First-principles data

Within DFT (r2SCAN), Ni13Co2 [No. 2] is found to have a shear modulus of 108 GPa, a Young's modulus of 279 GPa, a Poisson ratio of 0.29, a density of 9.26 g/cm³, a hydrostatic bulk modulus of 220 GPa and a universal anisotropy index of 0.90.
Within hybrid DFT (HSE06), GaSbNP [No. 156] (on the lattice of GaAlNP) is found to have a density of states within about 0.2 eV of the Fermi level of 0.133 states/eV per atom.
Se replacing P in IrSbP [No. 14] (in the growth that favours it most) was studied in r²SCAN with HSE06 band edges (remark: further charges may be stable), where its formation energy with Fermi level in mid gap equals 0.71 eV.
W3Ta2Zr [No. 123] (on the lattice of ZrTa2Nb3) was studied in revTPSS, where its calculated band gap equals 0.00 eV.
Within derived from HSE06, and from the study of doping limits (r²SCAN, against HSE06's band edges), ordered Mg0.25Zn0.75O [No. 8] is found to have a span between the two doping limits of 4.35 eV.
Within r²SCAN+SOC, hole-type charge carriers in tungstenite (tungsten disulfide) [No. 194] (remark: The undoped crystal's own electrons and holes change the coefficient by 10 μV/K or more up to 10¹⁸ per cm³ at 900 K, and the second set's often at heavier doping and lower temperature too. Those values hang on the gap, and on giving electrons and holes the same relaxation time. r2SCAN usually makes a gap too narrow. HSE06 gives these bands a gap of 1.60 eV) is found to have a Seebeck coefficient at 600 K (doping 1e+18 per cm³) of 533 μV/K, a Seebeck coefficient at 600 K (doping 1e+19 per cm³) of 337 μV/K, a Seebeck coefficient at 600 K (doping 1e+20 per cm³) of 158 μV/K and a Seebeck coefficient at 600 K (doping 1e+21 per cm³) of 59 μV/K.
Within r²SCAN+U, FeBa2SbO6 [No. 225] is found to have a nearest neighbours (Sb–O) of 2.00 Å, a nearest neighbours (Fe–O) of 2.05 Å and a nearest neighbours (Ba–O) of 2.87 Å.
Rh3LaB2 [No. 191] was studied in DFT (r2SCAN), where its volume equals 13.6 Å³ per atom. Experiment gives Rh3LaB2 (P6/mmm) a volume of 13.63 Å³/atom (diffraction).
Mn2Ca3O7 [No. 63] was studied in r²SCAN+U, where its mean Bader charge (Ca) equals 1.59 e, its mean Bader charge (Mn) equals 2.02 e and its mean Bader charge (O) equals -1.26 e.
SrRu2O8 [C2/c] was studied in DFT (r2SCAN), where its resistivity times mean free path along worst axis equals 99.9 ×10⁻¹⁶ Ω m² and its spin polarisation of current equals 100 %.
ordered SnS0.2Se0.6Te0.2 [No. 160] was studied in PET-OMat-S (machine-learned potential), where its lowest optical phonon at the zone centre (negative if imaginary) equals 23.24 cm⁻¹.
Within r²SCAN+SOC, electron carriers in triclinic CaGe2O5 is found to have a Seebeck coefficient at 300 K (doping 1e+18 per cm³) of -362 μV/K, a Seebeck coefficient at 300 K (doping 1e+19 per cm³) of -176 μV/K and a Seebeck coefficient at 300 K (doping 1e+20 per cm³) of -51 μV/K.
Pd2BaAs2 [No. 123] was studied in r²SCAN+rVV10, where its plasma frequency along a equals 4.69 eV, its plasma frequency along b equals 4.69 eV, its plasma frequency along c equals 3.03 eV and its highest plasma frequency of any direction equals 4.69 eV.
FeNiCl5 [No. 15] was studied in r²SCAN+U+rVV10, where its field gradient Vzz (Ni) equals -5.41 ×10²¹ V/m², its field gradient's asymmetry (Ni) equals 0.35, its quadrupole coupling size (Ni) equals 21.2 MHz, its highest NQR line (Ni) equals 10.8 MHz, its field gradient Vzz (Fe) equals 2.26 ×10²¹ V/m² and its field gradient's asymmetry (Fe) equals 0.11.
Within r²SCAN+rVV10, Tl2GeSe3 [No. 2] is found to have a bulk over shear modulus of 2.61, a longitudinal sound speed of 2.20 km/s, a transverse sound speed of 1.11 km/s, a mean sound speed of 1.24 km/s, a Debye temperature of 120 K and a minimum lattice thermal conductivity of 0.26 W/(m K).
Within DFT (r2SCAN), Au2La2Ca [No. 127] is found to have a unscreened plasma energy of free electrons of 2.92 eV, a lowest plasmon of 11.16 eV, a plasmonic quality −ε1/ε2 at 633 nm of 0.69, a sunlight absorbed by an opaque piece of 37 %, a daylight through a 10 nm film of 41 % and a width of hyperbolic range of 0.00 eV.
Ti2K6O7 [No. 14] was studied in hybrid DFT (HSE06), where its calculated least direct gap equals 5.04 eV and its calculated band gap with spin-orbit coupling equals 5.03 eV.
OsLaSr2O6 [No. 14] was studied in hybrid DFT (HSE06), where its calculated band gap equals 2.35 eV.
Within DFT (r2SCAN), ZnCa4 [No. 139] is found to have an electrons per atom (filled shells, Zn 3d) of 10 and a band centre from the Fermi level (filled shells, Zn 3d) of -7.12 eV.
Within r²SCAN+U, TlBi2NiO6 [R3] is found to have a sizes of spin moments (with spin-orbit coupling, Ni) of 1.73 μB, a sizes of spin moments (with spin-orbit coupling, O) of 0.17 μB and a net spin moment (with spin-orbit coupling) of 2.99 μB per formula unit.
Within r²SCAN with HSE06 band edges, interstitial H in CrVO4-type indium phosphate (remark: further charges may be stable) is found to have a unpaired electrons (charge +1) of 0.00 and a unpaired electrons (charge 0) of 1.
Within r²SCAN+U+rVV10, MnCo3O8 [No. 166] is found to have an isochoric specific heat at 298 K of 0.561 J/(g K).
Within DFT (r2SCAN), Mo2ScB4 [No. 71] is found to have a density of states within about 0.2 eV of the Fermi level of 0.217 states/eV per atom.
tetragonal strontium molybdate was studied in DFT (PBEsol), where its calculated band gap equals 3.71 eV.
The complex formed by Ge replacing Y and N replacing O in C-type yttrium oxide was studied in PBE0 (remark: Ge_Y–N_O(+5) may not be converged), where its binding energy (positive if they attract) (Ge_Y(+1) + N_O(+4) → Ge_Y–N_O(+5)) equals 0.19 eV.
MnMgBaTe3 [No. 63] was studied in hybrid DFT (HSE06), where its electronic permittivity equals 6.95, its refractive index equals 2.64, its birefringence equals 0.125, its reflectance below the gap equals 0.202 and its electronic polarisability equals 29.4 Å³ per formula unit.
amorphous Ge31Se63Te6 was studied in r²SCAN+rVV10 (remark: a learned potential made the glass), where its density equals 4.221 g/cm³, its Young's modulus equals 15.139 GPa, its mean coordination equals 2.623, its mean bond length equals 2.402 Å and its formation energy equals -0.167 eV/atom.
Within DFT (r2SCAN), Ga6NiMg2 [No. 12] is found to have a field gradient Vzz (Mg) of 0.90 ×10²¹ V/m², a field gradient's asymmetry (Mg) of 0.18, a quadrupole coupling size (Mg) of 4.35 MHz and a highest NQR line (Mg) of 1.29 MHz.
Within r²SCAN+rVV10 with HSE06 band edges, SiO2 (101) (P4_12_12) covered by hexagonal perovskite Ba5Nb4O15 (0001) is found to have a valence offset (film less substrate) of 3.68 eV and a conduction offset (film less substrate) of 0.229 eV.
BeC4O4·4H2O [Cmcm] was studied in r²SCAN+rVV10, where its field gradient Vzz (Be) equals 0.063 ×10²¹ V/m², its field gradient's asymmetry (Be) equals 0.94, its quadrupole coupling size (Be) equals 0.081 MHz and its highest NQR line (Be) equals 0.046 MHz.
Within r²SCAN+rVV10, the NaCl-type americium antimonide(100) surface (AmSb termination above AmSb) is found to have a tensile surface stress averaged over directions of 0.6 N/m.
CrGaO3 [No. 155] was studied in DFT (r2SCAN), where its largest atomic moment equals 2.39 μB, its magnetisation equals 0.00 T and its lead of parallel spins over the best other order equals -26 meV per magnetic atom.